Calculations on the Pb(Sn) defect (site 2 of 4) in HfSn4S2Se8 (P3m1, #156) (substituted fraction x = 1/12) with DD-r2SCANH yield a calculated widest gap near the Fermi level of 1.109 eV and a calculated gap between filled and empty levels of 1.109 eV.

With DSH, we obtain for the neutral Vac(As) defect in BaTiAs2O8 (C2/m, #12) (supercell of 36 atoms) a calculated widest gap near the Fermi level of 5.277 eV, a calculated gap between filled and empty levels of 5.277 eV, a net spin moment of the cell of 1 μB and a largest spin moment on one atom of 0.354 μB.

Calculations on S substituting for Br (site 2 of 2) in ScTl2InBr6 (R3) (1 in 18) with DFT (LDA) yield a calculated widest gap near the Fermi level of 1.370 eV and a calculated gap between filled and empty levels of 0.108 eV.

Calculations on Mg25Sn2Te27 (R3m, #160) (distant dopant pair) with DFT-HSE06 (remark: doubtful) yield a calculated widest gap near the Fermi level of 1.852 eV and a calculated gap between filled and empty levels of 1.852 eV.

Calculations on S substituting for O in Ba2IrO4 (P4/mmm) (1 in 16) with HISS (remark: not the ground state) yield a calculated widest gap near the Fermi level of 2.318 eV, a calculated gap between filled and empty levels of 2.318 eV, a net spin moment of the cell of 12 μB and a largest spin moment on one atom of 1.492 μB. Measurements on Ba2IrO4 (I4/mmm) find a band gap of 0.11 eV (film, 295 K, optical absorption edge).

With TASK, we obtain for the neutral Vac(O) defect (next to 1 Ge, 1 Hf and 1 Si) in Hf2GeSiO8 (Cmmm, #65) (supercell of 24 atoms) a calculated widest gap near the Fermi level of 2.884 eV and a calculated gap between filled and empty levels of 2.884 eV.

With HSE06+D3(BJ), we obtain for Y2I2Cl (C2/m, #12) a calculated widest gap near the Fermi level of 0.972 eV and a calculated gap between filled and empty levels of 0.972 eV.

With DFT-PBEsol, we obtain for Mg3S2Se (Immm, #71) a calculated widest gap near the Fermi level of 2.237 eV and a calculated gap between filled and empty levels of 2.237 eV.

Calculations on Zn replacing B in tetragonal KBH4 (P42/nmc) (1 in 8) with DD-RSH-CAM (remark: doubtful: the run may have ended in a false, metastable or unconverged electronic or spin state) yield a calculated widest gap near the Fermi level of 5.995 eV and a calculated gap between filled and empty levels of 0.000 eV.

Calculations on Ru substituting for Nb in fergusonite YNbO4 (C2/c) (1 in 4) with DFT-HSE06 (remark: doubtful) yield a calculated widest gap near the Fermi level of 1.947 eV. Measurements on undoped YNbO4 (C2/c) find a band gap of 4.1 eV.

With evGW0@r2SCAN, we obtain for Th2S3-type Ti2O3 (Pnma, #62) a calculated widest gap near the Fermi level of 1.696 eV and a calculated gap between filled and empty levels of 0.781 eV. Experimentally, Ti2O3 (corundum, R-3c) has a band gap of 0.1 eV (earlier experiment).

With DSH, we obtain for CdAs2 (I4122) a calculated widest gap near the Fermi level of 0.948 eV and a calculated gap between filled and empty levels of 0.948 eV. In the lab, it shows a band gap of 1.0 eV (298 K).

Calculations on the neutral Vac(Bi) defect (6-fold site) in Ba3Sc2Bi4 (C2/m, #12) (supercell of 27 atoms) with DFT-r2SCAN yield a calculated widest gap near the Fermi level of 0.293 eV and a calculated gap between filled and empty levels of 0.293 eV.

Calculations on the Ti(Cd) defect in rock-salt CdS (Fm-3m, #225) (substituted fraction x = 1/27) with HLE16 (remark: doubtful: the moment doesn't fit the electron count, so bands are partly filled on this k-mesh) yield a calculated widest gap near the Fermi level of 1.382 eV and a calculated gap between filled and empty levels of 0.000 eV. When undoped CdS (P63mc) is measured, the band gap is 2.42 eV.

Calculations on Hg2WO4 (C2/c, #15) with DFT-HSE06 yield a calculated widest gap near the Fermi level of 2.716 eV and a calculated gap between filled and empty levels of 2.716 eV.

With r2SCANh, we obtain for the neutral Mg(Zn) defect in Mg2ZnSb2 (P3m1, #156) (supercell of 45 atoms) (remark: doubtful) a calculated widest gap near the Fermi level of 0.640 eV and a calculated gap between filled and empty levels of 0.640 eV.

With LDA+SOC, we obtain for the Br(S) defect in GeS2 (P42/nmc, #137) (substituted fraction x = 1/16) a calculated widest gap near the Fermi level of 0.557 eV and a calculated gap between filled and empty levels of 0.000 eV. Experiment gives undoped GeS2 (phase not stated) a band gap of 3.4 eV.

Calculations on BaH2O7Cl2 (C2/c, #15) with GW (G0W0@r2SCAN) yield a calculated widest gap near the Fermi level of 9.031 eV and a calculated gap between filled and empty levels of 9.031 eV.

Calculations on Zr2TiSiO8 (Cmm2) with HSEsol yield a calculated widest gap near the Fermi level of 3.850 eV and a calculated gap between filled and empty levels of 3.850 eV.

Calculations on Br substituting for S (next to 5 Ag) in Ba2LaAg5S6 (C2/m) (1 in 12) with TASK yield a calculated widest gap near the Fermi level of 1.783 eV and a calculated gap between filled and empty levels of 0.000 eV.

Calculations on CdZn5S5Te (P3m1) with WC yield a calculated widest gap near the Fermi level of 0.237 eV and a calculated gap between filled and empty levels of 0.237 eV.

Calculations on the Cu(Ag) defect in AgCNS (Pnnm, #58) (substituted fraction x = 1/8) with DFT-PBEsol yield a calculated widest gap near the Fermi level of 2.020 eV and a calculated gap between filled and empty levels of 2.020 eV. When AgCNS (C2/c) is measured, the band gap is 3.4 eV (powder, nanostructure, diffuse reflectance).

Calculations on the neutral H(i) defect in MgCd3S3Se (Pm, #6) (supercell of 32 atoms) with DFT-HSE06 yield a calculated widest gap near the Fermi level of 2.114 eV and a calculated gap between filled and empty levels of 0.000 eV.

Calculations on chalcopyrite ZnSnAs2 (I-42d, #122) with HISS yield a calculated widest gap near the Fermi level of 1.173 eV and a calculated gap between filled and empty levels of 1.173 eV. Experimentally, it has a band gap of 0.7 eV.